[DFT (r2SCAN)] AuIr5 (P4/mmm, No. 123): density of states within about 0.2 eV of the Fermi level = 0.880 states/eV per atom
[DFT (r2SCAN)] γ-Si3N4: formation energy = -1.12 eV per atom; vs measured: formation enthalpy = -776 kJ/mol (powder, oxide melt drop solution calorimetry)